Mn(PO<sub>4</sub>)F (1 0 0) in #2, top layer half a layer of Mn, then F | r²SCAN+U | surface energy 0.82 J/m2
ytterbium(III) bromide in #148 | r²SCAN+rVV10 shifted to the HSE06 gap | calculated absorption edge offset above E<sub>g</sub> 0.04 eV | photon energy hν at the 10 per micron onset of direct absorption 2.64 eV | direct absorption coefficient at 589 nm 0.00 per μm | ideal solar cell efficiency for a 0.5 μm thick absorber with direct absorption only 11.8 %
Cs<sub>5</sub>Br<sub>2</sub>Cl<sub>3</sub> in #12 | r²SCAN+rVV10 | m<sub>h</sub>* (∥ b) 4.2 m0 | hole mass 7° off the a-axis 18 m0
In<sub>3</sub>Ga<sub>5</sub>P<sub>5</sub>As<sub>3</sub> in #25, neutral vacant P site (site 1 of 5), 32-atom supercell, referenced to the pure elements | PBEsol | formation energy 2.57 eV
GaAlTe<sub>3</sub> in #9, vacant Te site, Wyckoff position 4a (0.4, 0.08, 0.65) | DD-RSH-CAM (remark: further charges may be stable) | acceptor ionization energy (0/−1) 1.55 eV | trap depth E<sub>c</sub> − E<sub>t</sub> (0/−1) 0.06 eV
Rb<sub>3</sub>Br<sub>2</sub>Cl in #71 | r²SCAN+rVV10 | first-neighbor distance r(Rb–Cl) 3.29 angstrom | first-neighbor distance r(Rb–Br) 3.38 angstrom
Rb<sub>3</sub>NpO<sub>4</sub>(OH)<sub>2</sub>·H<sub>2</sub>O in #14 | r2SCAN | first-neighbor distance r(O–H) 0.97 angstrom | first-neighbor distance r(Np–O) 1.88 angstrom | first-neighbor distance r(Rb–O) 2.84 angstrom
GeAsTeSe glass (atomic ratio Ge:As:Te:Se = 49:11:9:31) | r2SCAN (remark: a learned potential made the glass) | dielectric constant κ (static) 24.145
Th2Si in I4/mcm | r2SCAN | incompressibility 82 GPa
Mn<sub>4</sub>Ta<sub>2</sub>O<sub>9</sub> in #9 | r²SCAN+U | Mn 3d orbital occupancy per atom 5.2 | mean energy of the filled manganese 3d states measured from the valence band edge -2.40 eV | Ta 5d orbital occupancy per atom 2.4 | mean energy of the filled tantalum 5d states measured from the valence band edge -5.16 eV | O 2p orbital occupancy per atom 5.1 | mean energy of the filled oxygen 2p states measured from the valence band edge -3.85 eV
Ac<sub>3</sub>PtO<sub>6</sub> in #10 | r2SCAN | mean Bader effective charge Q<sub>B</sub> of Pt 1.04 e | mean Bader effective charge Q<sub>B</sub> of Ac 2.25 e | mean Bader effective charge Q<sub>B</sub> of O -1.30 e
Sr<sub>4</sub>VMoO<sub>8</sub> in #12 | HSE06 | largest sphere-integrated V moment magnitude 1.35 μ_B | largest sphere-integrated Mo moment magnitude 0.52 μ_B
Cd<sub>0.875</sub>Ag<sub>0.125</sub>S in #186, disordered solid solution | r²SCAN+rVV10 | mixing energy per atom (ΔE<sub>mix</sub>) 23.1 meV/atom | regular-solution interaction parameter 0.422 eV per shared site | mass density 4.83 g cm⁻³ | relative volume deviation from Vegard's law 0.3 %
Cd<sub>2</sub>SSe in #24, neutral vacant Se site (site 2 of 2), 32-atom supercell, referenced to the pure elements | r²SCAN+rVV10 (remark: doubtful: it includes the strain energy of another functional's geometry) | formation energy 3.21 eV
Fe<sub>4</sub>IrCoSi<sub>2</sub> in #115 | r2SCAN | DOS near E<sub>F</sub> (about ±0.2 eV) 0.413 states/eV per atom | spin polarisation in the vicinity of the Fermi level 3.64 % | Hill shear modulus 92.27 GPa | aggregate Young's modulus Y (VRH) 243.8 GPa | stiffness matrix element C11 388.3 GPa | stiffness matrix element C12 96.10 GPa
Mg8Sn7CAs16 in I-4 | HSEsol | mass density 4.52 g cm⁻³ | signed distance to the hull of all other phases (positive above) 112 meV/atom
Nb<sub>6</sub>GaSn in #200, with the lattice vectors of Nb<sub>6</sub>GaGe | HSE06 | DOS near E<sub>F</sub> (about ±0.2 eV) 0.921 states/eV per atom
Y<sub>2</sub>Cu<sub>2</sub>Al<sub>3</sub> in #12 | r2SCAN | 4d-projected local density of states at the Fermi level per eV per yttrium atom 0.71 | 3d-projected local density of states at the Fermi level per eV per copper atom 0.083 | 3p-projected local density of states at the Fermi level per eV per aluminum atom 0.30
BaThN<sub>2</sub> in #166 | r2SCAN | incompressibility 117 GPa
Na<sub>3</sub>LaH<sub>2</sub>O<sub>2</sub> in #139 | r²SCAN+U, at the ground state's structure | Ce(III) 5d level depth below E<sub>C</sub> (est.) 0.25 eV
lutetium pyrogermanate in #12, neutral vacant O site (site 2 of 3), supercell of 33 atoms | HSE06 | calculated largest energy gap near the Fermi level 4.356 eV | calculated electronic gap between occupied and empty levels 4.356 eV
antiferrodistortive strontium titanate | MS-B86bl | volume 12.3 A^3/atom; vs experimental value: volume 11.84 Å³/atom (diffraction)
scandium(III) sulfide in #12, holes | r²SCAN+SOC | peak τ-scaled power factor σS²/τ at 300 K under the constraint abs(S) ≥ 100 μV K⁻¹ 7.6 ×10¹⁰ W/(m K² s)
InGa7Te2Se6 in P1, neutral Se vacancy (site 5 of 6), 32-atom cell, from the pure elements | HSE06+D3(BJ) (remark: doubtful: it includes the strain energy of another functional's geometry) | formation energy 3.56 eV